DFT results

Th3PN3 in R-3, No. 148 was studied in r2SCAN shifted to the HSE06 gap, where its static refractive index n(0) equals 2.89, its clamped-ion dielectric permittivity ε(∞) equals 8.35, its index of refraction n for 589 nm light equals 3.07, its birefringence in the long-wavelength limit equals 0.093, its 589 nm birefringence equals 0.145 and its threshold energy for direct absorption of 1 per micrometer equals 1.28 eV.
V3S5 in P-1, No. 2 was studied in DFT (r2SCAN), where its avg. Bader charge (V) equals 1.54 e and its avg. Bader charge (S) equals -0.93 e.
ordered YAgTe1.5Se0.5 in Cm, No. 8 (300 K) was studied in r2SCAN+rVV10, where its lattice thermal conductivity κL in the a direction equals 0.87 W/mK, its lattice thermal conductivity along the b axis equals 0.82 W/mK and its κL,c equals 0.78 W/mK.
La3RhIn3Ge2 in P-62m was studied in DFT (r2SCAN), where its dNN(Rh–In) equals 2.86 Å, its dNN(In–Ge) equals 2.95 Å and its dNN(La–Rh) equals 3.05 Å.
TlPb2TaO6 in C2/m was studied in hybrid DFT (HSE06), where its calculated electronic band gap equals 2.50 eV.
K2Hg(TeO3)2 in P-1, No. 2 was studied in DFT (r2SCAN), where its magnetic moment per atom equals 0.00 μ_B/atom.
YInTeO6 in P312, No. 149 was studied in hybrid DFT (HSE06), where its calculated electronic band gap equals 4.63 eV.
Within DFT (r2SCAN), zircon-type lutetium vanadate is found to have an elastic constant C11 of 275 GPa, an elastic constant C12 of 56.2 GPa, an elastic constant C13 of 95.2 GPa, an elastic constant C33 of 326 GPa, an elastic constant C44 of 50.2 GPa and an elastic constant C66 of 23.7 GPa.
Within r2SCAN+U, CaTiV(PO4)3 in Cc, No. 9 is found to have a Pugh's ratio B/G of 2.29, a compressional wave velocity of 8.41 km s⁻¹, a S-wave velocity VS of 4.42 km s⁻¹, a mean acoustic wave velocity of 4.94 km s⁻¹, a Debye characteristic temperature of 629 K and a minimum lattice thermal conductivity κ_min of 1.8 W/mK.
Within r2SCAN+rVV10, the CsCl-type ScIr(1 1 1) surface is found to have an E_vac − EF of 3.86 eV.
MgVO(PO4) in P-1 was studied in r2SCAN+U, where its opposite-spin valence band edge below the VBM equals 2.54 eV and its onset of opposite-spin states above the bottom of the conduction band equals 1.31 eV.
Rh3Ni3Ru2Al8 in P4/mmm, No. 123 (ordered P4/mmm structure with 83% unlike-atom pairs) was studied in HSE03+SOC, where its DOS within ~0.4 eV of EF equals 0.293 states/eV per atom.
The (010) surface of Cs2SrP2O7 in C2/c was studied in r2SCAN+rVV10, where its specific surface energy equals 0.69 J/m2.
In on Cd's site in Ag2CdSiTeSe3 in Cm (in the growth that favours it most) was studied in r2SCAN+rVV10 with HSE06 band edges (remark: further charges may be stable), where its charge-state +1 formation energy (EF at the VB maximum) equals -0.16 eV, its charge-state 0 formation energy (EF at the VB maximum) equals 0.94 eV and its charge-state -1 formation energy (EF at the VB maximum) equals 2.04 eV.
Within r2SCAN+rVV10, Ba8PdZn2 in C2/m, No. 12 is found to have a plasma frequency ωp of 1.31 eV, an rms electron group velocity at EF of 2.17 ×10⁵ m/s, a bulk resistivity × electron mean free path of 68.8 ×10⁻¹⁶ Ω m², an ωp,min of 1.19 eV, a largest intraband plasma frequency of 1.45 eV and a resistivity–mean free path product along the best axis of 56.8 ×10⁻¹⁶ Ω m².
Within r2SCAN+SOC, p-type transport in chalcopyrite CdSnSb2 (remark: The undoped crystal's own electrons and holes change the coefficient by 10 μV/K or more up to 10¹⁹ per cm³ at 300 K, up to 10¹⁹ at 600 K and up to 10²⁰ at 900 K, and the second set's often at heavier doping and lower temperature too. Those values, of which some even have their sign reversed, hang on the gap, and on giving electrons and holes the same relaxation time. r2SCAN usually makes a gap too narrow) is found to have a largest ratio of power factor to scattering time at 600 K with a thermopower of at least 100 μV/K in magnitude of 13 ×10¹⁰ W/(m K² s) and a largest ratio of power factor to scattering time at 900 K with a thermopower of at least 100 μV/K in magnitude of 28 ×10¹⁰ W/(m K² s).
Ca3PtN in Pnma, No. 62 was studied in DFT (r2SCAN), where its real part of the dielectric function at 633 nm equals 3.5 and its imaginary dielectric function ε2(633 nm) equals 6.1.
CaBi4O9 in P2/c, No. 13 was studied in DFT (r2SCAN), where its energy above the hull (EAH) equals 26 meV/atom, its cohesive energy (E_coh) equals 4.04 eV atom⁻¹, its calculated density equals 8.23 g/cc and its heat of formation with spin-orbit effects included equals -1.276 eV atom⁻¹.
Within r2SCAN+U, NiB4O7 in Cmcm is found to have an avg. Bader charge (Ni) of 1.41 e, an avg. Bader charge (B) of 2.44 e and an avg. Bader charge (O) of -1.59 e.
zircon-type yttrium vanadate was studied in PBE+D3 (remark: without LO-TO splitting), where its ω_max(Γ) equals 892 cm^-1. In the lab, it shows a highest zone-centre phonon of 890 cm⁻¹ (spontaneous Raman).
Within DFT (r2SCAN), ZrNi3Si2 in P6/mmm, No. 191 is found to have an abs(CQ) for Ni of 2.78 MHz, a highest zero-field quadrupole resonance frequency of the Ni nuclei of 1.53 MHz, a silicon electric field gradient (Vzz) of -4.17 ×10²¹ V/m² and an asymmetry parameter η of the Si EFG tensor of 0.00.
NaFe3(SO4)2(OH)6 in C2, No. 5 was studied in r2SCAN+U, where its calculated density equals 3.14 g/cc and its energy relative to competing phases equals -13 meV/atom. Experiment gives NaFe3(SO4)2(OH)6 (natrojarosite, R-3m) a density of 3.18 g/cm³.
Within DFT (r2SCAN), Cu2AsS3 in Cc is found to have a dNN(As–S) of 2.25 Å and a dNN(Cu–S) of 2.26 Å.
ScNbNi2Sn2 in Pmn2_1, No. 31 was studied in hybrid DFT (HSE06), where its calculated smallest direct gap equals 0.61 eV, its calculated electronic band gap Eg with SOC included equals 0.51 eV and its calculated lowest direct bandgap including spin-orbit interaction equals 0.61 eV.